According to r2SCAN+rVV10 shifted to the HSE06 gap, Li2SrPbBr6 [R3, No. 146] has a refractive index at long wavelengths of 1.94, an electronic permittivity of 3.78, a refractive index at 589 nm of 2.00, a birefringence at long wavelengths of 0.038, a birefringence at 589 nm of 0.043 and a Abbe number of 22. According to r2SCAN shifted to the HSE06 gap, K2RuF8 [C2/m] has a refractive index at long wavelengths of 1.54, an electronic permittivity of 2.37, a refractive index at 589 nm of 1.57, a birefringence at long wavelengths of 0.128, a birefringence at 589 nm of 0.154 and a Abbe number of 22. At the r2SCAN shifted to the HSE06 gap level, Cs2Sb2B2O7 [P-3m1, No. 164] shows a refractive index at long wavelengths of 1.88, an electronic permittivity of 3.53, a refractive index at 589 nm of 1.93, a birefringence at long wavelengths of 0.115, a birefringence at 589 nm of 0.144 and a Abbe number of 23. At the r2SCAN+U+rVV10 shifted to the HSE06 gap level, CsZn2CrBr8 [R-3, No. 148] shows a refractive index at long wavelengths of 2.00, an electronic permittivity of 4.00, a refractive index at 589 nm of 2.12, a birefringence at long wavelengths of 0.003, a birefringence at 589 nm of 0.032 and an onset of direct absorption at 1 per μm of 2.43 eV. At the r2SCAN+rVV10 shifted to the HSE06 gap level, BaSn2Te3 [Pmc21, No. 26] shows a refractive index at long wavelengths of 3.69, an electronic permittivity of 13.6, a refractive index at 589 nm of 4.65, a birefringence at long wavelengths of 0.114, a birefringence at 589 nm of 0.644 and an onset of direct absorption at 1 per μm of 1.29 eV. At the r2SCAN+rVV10 shifted to the HSE06 gap level, Ca(SH)I [P63mc, No. 186] shows a refractive index at long wavelengths of 1.90, an electronic permittivity of 3.60, a refractive index at 589 nm of 1.95, a birefringence at long wavelengths of 0.005, a birefringence at 589 nm of 0.010 and a Abbe number of 26. According to r2SCAN+U shifted to the HSE06 gap, SrMoF6 [P312] has a refractive index at long wavelengths of 1.51, an electronic permittivity of 2.29, a refractive index at 589 nm of 1.53, a birefringence at long wavelengths of 0.023, a birefringence at 589 nm of 0.023 and an onset of direct absorption at 1 per μm of 5.49 eV. At the r2SCAN shifted to the HSE06 gap level, ordered Rb0.5K0.5PbF3 [Amm2, No. 38] shows a refractive index at long wavelengths of 1.63, an electronic permittivity of 2.65, a refractive index at 589 nm of 1.66, a birefringence at long wavelengths of 0.016, a birefringence at 589 nm of 0.019 and a Abbe number of 30. According to r2SCAN shifted to the HSE06 gap, aluminium orthophosphate [P21, No. 4] has a refractive index at long wavelengths of 1.44, an electronic permittivity of 2.09, a refractive index at 589 nm of 1.45, a birefringence at long wavelengths of 0.004, a birefringence at 589 nm of 0.004 and a Abbe number of 89. Experimentally, AlPO4 (P3221) has an electronic permittivity of 2.35 (along c, optical value quoted from Weber's handbook). Experimentally, AlPO4 (berlinite, P3121) has a refractive index of 1.524 (at 589 nm). According to r2SCAN+rVV10 shifted to the HSE06 gap, Sr2GeCl6 [P21/c] has a refractive index at long wavelengths of 1.91, an electronic permittivity of 3.66, a refractive index at 589 nm of 1.96, a birefringence at long wavelengths of 0.029, a birefringence at 589 nm of 0.032 and a Abbe number of 25. At the r2SCAN shifted to the HSE06 gap level, TiO2 [C2/m] shows a refractive index at long wavelengths of 2.35, an electronic permittivity of 5.51, a refractive index at 589 nm of 2.45, a birefringence at long wavelengths of 0.240, a birefringence at 589 nm of 0.261 and a Abbe number of 18. Experiment gives TiO2 (anatase, I41/amd) a refractive index of 2.55 (visible). Experiment gives TiO2 (rutile, P42/mnm) an electronic permittivity of 7.37 (weighted mean over directions) and a size of the birefringence of 0.287 (visible). According to r2SCAN+rVV10 shifted to the HSE06 gap, C10H13Cl3CoN4 [Cc, No. 9] has a refractive index at long wavelengths of 1.73, an electronic permittivity of 3.01, a refractive index at 589 nm of 1.77, a birefringence at long wavelengths of 0.287, a birefringence at 589 nm of 0.314 and a Abbe number of 29. According to r2SCAN+U shifted to the HSE06 gap, BaSr2CrO5 [I4/mcm] has a refractive index at long wavelengths of 1.93, an electronic permittivity of 3.73, a refractive index at 589 nm of 1.98, a birefringence at long wavelengths of 0.072, a birefringence at 589 nm of 0.090 and a Abbe number of 25. According to r2SCAN+rVV10 shifted to the HSE06 gap, tricalcium dibismuthide [P-3m1, No. 164] has a refractive index at long wavelengths of 3.13, an electronic permittivity of 9.82, a refractive index at 589 nm of 4.59, a birefringence at long wavelengths of 0.134, a birefringence at 589 nm of 0.157 and an onset of direct absorption at 1 per μm of 1.47 eV. At the r2SCAN+rVV10 shifted to the HSE06 gap level, KNaSnS2 [C2/m, No. 12] shows a refractive index at long wavelengths of 2.19, an electronic permittivity of 4.81, a refractive index at 589 nm of 2.39, a birefringence at long wavelengths of 0.151, a birefringence at 589 nm of 0.222 and an onset of direct absorption at 1 per μm of 2.35 eV. According to r2SCAN shifted to the HSE06 gap, Pb10O4(BO3)3I3 [Cc] has a refractive index at long wavelengths of 2.22, an electronic permittivity of 4.94, a refractive index at 589 nm of 2.33, a birefringence at long wavelengths of 0.060, a birefringence at 589 nm of 0.075 and a Abbe number of 16. According to r2SCAN+U shifted to the HSE06 gap, BaVSi2O7 [I4/m, No. 87] has a refractive index at long wavelengths of 1.75, an electronic permittivity of 3.06, a refractive index at 589 nm of 1.77, a birefringence at long wavelengths of 0.118, a birefringence at 589 nm of 0.126 and a Abbe number of 53. In the lab, BaVSi2O7 (suzukiite) shows a refractive index of 1.739 (at 589 nm, single value). At the r2SCAN shifted to the HSE06 gap level, RbK2HgF6 [P21/c, No. 14] shows a refractive index at long wavelengths of 1.57, an electronic permittivity of 2.45, a refractive index at 589 nm of 1.63, a birefringence at long wavelengths of 0.096, a birefringence at 589 nm of 0.119 and an onset of direct absorption at 1 per μm of 1.65 eV. At the r2SCAN shifted to the HSE06 gap level, ordered Cs0.25K0.5Li0.25H [Cmcm, No. 63] shows a refractive index at long wavelengths of 1.63, an electronic permittivity of 2.67, a refractive index at 589 nm of 1.68, a birefringence at long wavelengths of 0.016, a birefringence at 589 nm of 0.018 and a Abbe number of 19. At the r2SCAN+U shifted to the HSE06 gap level, NiPdPuO6 [P-31c, No. 163] shows a refractive index at long wavelengths of 2.78, an electronic permittivity of 7.72, a refractive index at 589 nm of 3.83, a birefringence at long wavelengths of 0.426, a birefringence at 589 nm of 1.471 and an onset of direct absorption at 1 per μm of 2.12 eV. According to r2SCAN+rVV10 shifted to the HSE06 gap, C14H8ClCrHgNO3 [P21, No. 4] has a refractive index at long wavelengths of 1.96, an electronic permittivity of 3.83, a refractive index at 589 nm of 2.04, a birefringence at long wavelengths of 0.076, a birefringence at 589 nm of 0.064 and a Abbe number of 14. According to r2SCAN shifted to the HSE06 gap, Eu2BN2I [R-3m, No. 166] has a refractive index at long wavelengths of 2.21, an electronic permittivity of 4.89, a refractive index at 589 nm of 2.50, a birefringence at long wavelengths of 0.097, a birefringence at 589 nm of 0.201 and an onset of direct absorption at 1 per μm of 2.19 eV. At the r2SCAN+rVV10 shifted to the HSE06 gap level, C14H14O7Zn [P21, No. 4] shows a refractive index at long wavelengths of 1.79, an electronic permittivity of 3.19, a refractive index at 589 nm of 1.85, a birefringence at long wavelengths of 0.386, a birefringence at 589 nm of 0.471 and a Abbe number of 15. At the r2SCAN shifted to the HSE06 gap level, CsIn3F10 [Pmma, No. 51] shows a refractive index at long wavelengths of 1.50, an electronic permittivity of 2.25, a refractive index at 589 nm of 1.51, a birefringence at long wavelengths of 0.012, a birefringence at 589 nm of 0.013 and a Abbe number of 76. At the r2SCAN+U shifted to the HSE06 gap level, Ba2MgMo4(P2O7)4 [P1, No. 1] shows a refractive index at long wavelengths of 1.75, an electronic permittivity of 3.07, a refractive index at 589 nm of 1.78, a birefringence at long wavelengths of 0.035, a birefringence at 589 nm of 0.047 and a Abbe number of 30. According to r2SCAN shifted to the HSE06 gap, Tl5GaF8 [F-43m, No. 216] has a refractive index at long wavelengths of 1.77, an electronic permittivity of 3.14, a refractive index at 589 nm of 1.82, a Abbe number of 22, an onset of direct absorption at 1 per μm of 4.76 eV and a calculated onset above band gap of 0.11 eV. At the r2SCAN+rVV10 shifted to the HSE06 gap level, C13H13NOSe [P-1, No. 2] shows a refractive index at long wavelengths of 1.90, an electronic permittivity of 3.62, a refractive index at 589 nm of 2.00, a birefringence at long wavelengths of 0.308, a birefringence at 589 nm of 0.440 and a Abbe number of 9.5. At the r2SCAN shifted to the HSE06 gap with spin–orbit coupling level, K2Hg2PtCl8 [C2/m, No. 12] shows a refractive index at long wavelengths of 1.89, an electronic permittivity of 3.57, a refractive index at 589 nm of 1.94, a birefringence at long wavelengths of 0.186, a birefringence at 589 nm of 0.200 and a Abbe number of 22. At the r2SCAN shifted to the HSE06 gap level, Ba3CuSb2O9 [C2/m, No. 12] shows a refractive index at long wavelengths of 2.11, an electronic permittivity of 4.46, a refractive index at 589 nm of 2.25, a birefringence at long wavelengths of 0.049, a birefringence at 589 nm of 0.100 and an onset of direct absorption at 1 per μm of 2.04 eV. According to r2SCAN+U shifted to the HSE06 gap, In2VO5 [Cmcm, No. 63] has a refractive index at long wavelengths of 2.05, an electronic permittivity of 4.19, a refractive index at 589 nm of 2.12, a birefringence at long wavelengths of 0.052, a birefringence at 589 nm of 0.068 and a Abbe number of 17. At the r2SCAN+U shifted to the HSE06 gap level, Zn2Cr3O8 [P63mc] shows a refractive index at long wavelengths of 2.58, an electronic permittivity of 6.67, a refractive index at 589 nm of 3.45, a birefringence at long wavelengths of 0.452, a birefringence at 589 nm of 1.201 and an onset of direct absorption at 1 per μm of 1.97 eV. According to r2SCAN+rVV10 shifted to the HSE06 gap, Sn2OBr2 [C2/m, No. 12] has a refractive index at long wavelengths of 2.46, an electronic permittivity of 6.04, a refractive index at 589 nm of 2.78, a birefringence at long wavelengths of 0.669, a birefringence at 589 nm of 1.145 and an onset of direct absorption at 1 per μm of 2.30 eV.